According to rVV10, Sr2CdO2I2 (C2/m) has a shear modulus (Hill average) of 15.93 GPa, a Young's modulus (Hill average) of 41.90 GPa, a Poisson's ratio (Hill average) of 0.315, a longitudinal speed of sound in a polycrystal of 3.372 km/s and a transverse speed of sound in a polycrystal of 1.753 km/s.
According to DD-RSH-CAM, molybdenum on the gallium site (MoGa) in GaN (remark: further charges may be stable) has an emission width at 300 K (electron capture at charge +2) of 0.59 eV.
At the r²SCAN+rVV10 level, AgMn2Te4 (Fd-3m, No. 227) shows a states at the Fermi level per eV per atom of its element (Ag 4d) of 0.11, a states at the Fermi level per eV per atom of its element (Mn 3d) of 0.24, a states at the Fermi level per eV per atom of its element (Te 5s) of 0.014 and a states at the Fermi level per eV per atom of its element (Te 5p) of 0.55.
At the DFT-r2SCAN level, ScZr3Mo8 (R3m, No. 160) shows an electrons per atom (filled shells, Sc 3d) of 1.7, a band centre from the Fermi level (filled shells, Sc 3d) of -1.30 eV, an electrons per atom (filled shells, Zr 4d) of 2.9, a band centre from the Fermi level (filled shells, Zr 4d) of -1.58 eV, an electrons per atom (filled shells, Mo 4d) of 5.3 and a band centre from the Fermi level (filled shells, Mo 4d) of -2.15 eV.
According to DFT-r2SCAN, Ba2IrO4 (P2_1/c, No. 14) has a calculated band gap of 1.05 eV. When Ba2IrO4 (I4/mmm) is measured, the band gap is 0.11 eV (film, 295 K, optical absorption edge).
According to DFT-r2SCAN, Au5Sn7 (C2/m, No. 12) has a mean Bader basin volume (Au) of 25.9 Å³ and a mean Bader basin volume (Sn) of 23.1 Å³.
According to r²SCAN+rVV10, the CdS(10-10) surface (P6_3mc, No. 186) (terminated by CdS over CdS) has a calculated gap at face of 0.00 eV.
At the DFT-PBEsol level, the Y3In(30-31) surface (P6_3/mmc, No. 194) shows a surface energy of 1.10 J/m².
At the DFT-r2SCAN level, Ti9ZnIn2 (P4/mmm, No. 123) shows a colour CIELAB (L*) of 79, a colour CIELAB (a*) of 3, a colour CIELAB (b*) of 7 and a colour CIELAB (C*) of 7.
According to DFT-r2SCAN, Y2GaSn (Amm2, No. 38) has an elastic constant (C11) of 136 GPa, an elastic constant (C12) of 51.0 GPa, an elastic constant (C13) of 28.4 GPa, an elastic constant (C22) of 123 GPa, an elastic constant (C23) of 36.7 GPa and an elastic constant (C33) of 159 GPa.
At the DFT-PBEsol level, a neutral Ge vacancy in Sr3AuIn3Ge2 (P31m) (27-atom cell, from the pure elements) shows a formation energy of 1.16 eV.
According to r²SCAN+rVV10, KCeTeBr2 (Cmcm, No. 63) has an electron mass (along c) of 0.36 m_e and an electron mass (along a) of 0.37 m_e.
According to r²SCAN with HSE06's shift, amorphous Ta56W25Ge19 oxide (remark: a learned potential made the glass) has a calculated Tauc gap of 4.367 eV and a refractive index at 633 nm of 1.975.
At the r²SCAN+rVV10 shifted to the HSE06 gap level, Cs6K3AlSb4 (P63/mmc) shows a refractive index at long wavelengths of 2.55, an electronic permittivity of 6.49, a refractive index at 589 nm of 3.23, a birefringence at long wavelengths of 0.306, a birefringence at 589 nm of 0.735 and an onset of direct absorption at 1 per μm of 1.77 eV.
At the r²SCAN+U level, CsCeMnO3 (Cmcm) shows a largest spin moment within a sphere of 3.85 μB and a best other order less best altermagnet of -16 meV per magnetic atom.
According to DFT (LDA), Fe3Ni (Fm-3m) has a net magnetic moment of 1.96 μB per atom.
At the r²SCAN+rVV10 level, TiN(100) [Fm-3m] grown on AlSb(100) [F-43m], coincidence cell 2 shows a shortest distance across of 1.91 Å and an interface dipole of -2.06 eV.
According to DFT-HSE06, fluorine in an interstitial position (F_i) in monoclinic ZrO2 (P2_1/c, No. 14) (remark: F_i(+1) can rearrange into a lower defect; F_i can rearrange into a lower defect; shallow levels aren't counted) has a highest stable charge of 1 e.
According to DFT-HSE06, Li2MgGeTe4 (I-4) has a calculated least direct gap of 2.14 eV and a calculated band gap with spin-orbit coupling of 1.68 eV.
According to DFT-r2SCAN, antiperovskite Co3InN has a largest atomic moment of 1.09 μB, a magnetisation of 0.69 T, a size of the spin polarisation at Fermi level of 51 % and a lead of parallel spins over the best other order of 82 meV per magnetic atom.
At the DFT-r2SCAN level, BaLaC4 (C2/m, No. 12) shows a volume of 19.6 Å³ per atom.
At the r²SCAN+rVV10 level, P21/c SrNb2O6(010) on Cc Cu2SnS3(010), fit 2 shows a work of separation of 0.710 J/m², a shortest distance across of 2.04 Å and an interface dipole of -0.289 eV.
At the DFT-r2SCAN level, Mg2Zn2Ga (Immm, No. 71) shows an elastic constant (C11) of 156 GPa, an elastic constant (C12) of 49.5 GPa, an elastic constant (C13) of 13.6 GPa, an elastic constant (C22) of 125 GPa, an elastic constant (C23) of 36.2 GPa and an elastic constant (C33) of 102 GPa.
At the DFT-r2SCAN level, Hf2TiNbO (P4/mmm, No. 123) shows a bulk modulus of 163 GPa.